Ba2CeFeO6 in Fm-3m by r2SCAN+U => g(EF) 0.22 per eV per atom
hexagonal rubidium magnesium trifluoride in #194, S at the F position, site 12k at 0.17 0.33 0.58 by r2SCAN with HSE06 band edges (remark: further charges may be stable) => transition level ε(2+/3+) measured down from the CBM 8.35 eV, transition level ε(1+/2+) measured from the VBM 1.83 eV, transition level ε(1+/2+) measured down from the CBM 7.47 eV, transition level ε(0/1+) measured from the VBM 2.84 eV, transition level ε(0/1+) measured down from the CBM 6.45 eV
Sb4AlNAs4 in #82 by MACE-MPA-0 (machine-learned potential) (remark: doubtful: it relaxed to a cell whose proportions differ from the given one's by over 8%) => elastic modulus C11 38.03 GPa, elastic modulus C12 27.22 GPa, elastic modulus C13 37.10 GPa, elastic modulus C33 76.90 GPa, elastic modulus C44 -5.27 GPa
C24H24N2O8 in #2 by r2SCAN+rVV10 => number of electrons in occupied 2p states per C atom 2.7, mean energy of the filled carbon 2p states measured from the valence band edge -5.15 eV, number of electrons in occupied 1s states per H atom 0.6, mean energy of the filled hydrogen 1s states measured from the valence band edge -5.88 eV, number of electrons in occupied 2p states per O atom 4.6, mean energy of the filled oxygen 2p states measured from the valence band edge -3.44 eV
magnesium cadmium zinc telluride MgCdZnTe3 in #186 by DFT-PBEsol (remark: doubtful) => εs 10
CuZn5 in Amm2 by DFT-r2SCAN => plasma frequency ωp 8.09 eV, √⟨v_F²⟩ 13.6 ×10⁵ m/s, ρ0 × λ 10.5 ×10⁻¹⁶ Ω m², ωp,min 7.86 eV, maximum Drude plasma frequency 8.23 eV, resistivity–mean free path product along the best axis 10.2 ×10⁻¹⁶ Ω m²
CaAgF3 in Pnma, (001) surface, ending in 2 F over F, from the bulk band edges by DFT-r2SCAN => E_vac − E_VBM 6.2 eV
Y2Sc2GaN5 in Immm by DFT (LDA) (remark: doubtful: it includes the strain energy of another functional's geometry) => ΔEf -1.7 eV/atom
Li2MnTeO6 in R3, spins 120° spiral by DFT-HSE06 => total magnetic moment per atom 0.0 μB per atom
NbIn2Cl4F2 in #12 by DFT-HSE06 => calculated Eg 2.2 eV
Cu3Si (tricopper silicide) in #25 by DFT-r2SCAN => hyperbolic bandwidth 0.00 eV, mean ε2 over 800–2500 nm (interband only, no Drude term) 25
FeCo4Pt6Zn intermetallic in #25 by HSEsol => near-Fermi-level density of states (DOS, window half-width ≈ 0.4 eV) 0.327 states/eV per atom, spin polarisation of the electronic states near the Fermi level -31.52 %, maximum site-projected spin moment 3.593 μB
AlGa3AsSb3 in P3m1, +2% biaxial strain in the (0001) plane by DFT-r2SCAN => near-Fermi-level density of states (DOS, window half-width ≈ 0.2 eV) 0.035 states/eV per atom, ΔE vs. the undeformed cell 8.637 meV per atom, direction-averaged in-plane stress σip (positive for tension) 2.471 GPa
FeAl2O4 (iron(II) aluminate) in #141 by r2SCAN+U => shear modulus G 86 GPa, Young's modulus (Y) 227 GPa; vs experiment: FeAl2O4 (spinel, Fd-3m): shear modulus = 83.95 GPa (298 K, Hill average from single-crystal constants, ultrasonic pulse)
MnSn4Te5 in I4, (110) surface, 20.7 Å film by DFT-PBEsol (remark: not the ground state) => surface electron affinity χ 3.9 eV
Li2PtI6O18 in #143, Mg at the Li position, site 1a at 0 0 0 by r2SCAN with HSE06 band edges => N_unpaired (q = +1) 0.00, N_unpaired (q = 0) 1, N_unpaired (q = -1) 0.00
rhombohedral elemental bismuth by r2SCAN+rVV10 => ΔEf 0.0 eV/atom
yttrium zirconium germanide Y2Zr3Ge4 in #14 by DFT-r2SCAN => total magnetic moment per atom 0.0 μB per atom
Ba2NiRuGa6 intermetallic in #166 by DFT-r2SCAN => real relative permittivity (n² − k²) at 633 nm 4.7, ε″(633 nm) 17
Ru3Mo on amorphous HfO2 by r2SCAN with HSE06 band edges (remark: a learned potential made the glass; doubtful) => p-type Schottky barrier 3.677 eV
Ni5AlSe2 in I4/mmm by r2SCAN+rVV10 (remark: metallic, and in good metals electrons carry most of the heat) => Pugh ratio (K/G) 1.50, longitudinal acoustic velocity 4.02 km/s, vt 2.39 km/s, Debye velocity 2.65 km/s, ΘD 324 K, minimal lattice thermal conductivity (k_min) 0.83 W/m-K
ScZr4Cd intermetallic in #65 by DFT (LDA) (remark: doubtful: the average over energy may be far from the value at the Fermi level itself, and can even change the other way) => near-Fermi-level density of states (DOS, window half-width ≈ 0.2 eV) 1.251 states/eV per atom
titanium nickel silicide TiNi14Si in #123 by DFT-r2SCAN => m(Ti) -0.22 μB
Ga2AsSe in #123 by DFT-r2SCAN => bulk modulus B 77 GPa
MgRh2Ga intermetallic in #123 by DFT-r2SCAN => number of electrons in occupied 4d states per Rh atom 8.6, centre of gravity of the occupied Rh 4d states with respect to the Fermi energy -2.26 eV, number of electrons in occupied 4s states per Ga atom 1.1, centre of gravity of the occupied Ga 4s states with respect to the Fermi energy -7.20 eV, number of electrons in occupied 4p states per Ga atom 2.3, centre of gravity of the occupied Ga 4p states with respect to the Fermi energy -3.59 eV
lanthanum ruthenium germanide LaRuGe in #129 by DFT-r2SCAN => energy below which phonons contribute half of the electrical resistivity at 77 K 11 meV
CaTiSiO5 (calcium titanosilicate) in #15 by DFT-r2SCAN => number of electrons in occupied 3d states per Ti atom 1.9, mean energy of the filled titanium 3d states measured from the valence band edge -3.04 eV, number of electrons in occupied 3p states per Si atom 0.9, mean energy of the filled silicon 3p states measured from the valence band edge -4.01 eV, number of electrons in occupied 2p states per O atom 5.1, mean energy of the filled oxygen 2p states measured from the valence band edge -2.25 eV
AgNO2 (silver(I) nitrite) in #5 by DFT-r2SCAN => r2SCAN Eg w/o SOC 1.45 eV
Sc2AgZn3 in Fmmm by DFT-r2SCAN => calculated Eg 0.0 eV
strontium manganese tin oxide Sr2Mn2SnO8 in #12 by r2SCAN+U => volume per atom 13 Å^3/atom
4H-SiC(0001) with an YZn overlayer by r2SCAN with HSE06 band edges (remark: this method failed its lab check) => n-type Schottky barrier 1.24 eV, p-type Schottky barrier 1.89 eV
Be2C (diberyllium carbide) in #225 by BEEF-vdW => volume per atom 7 Å^3/atom; vs experiment: volume = 6.77 Å³/atom (diffraction)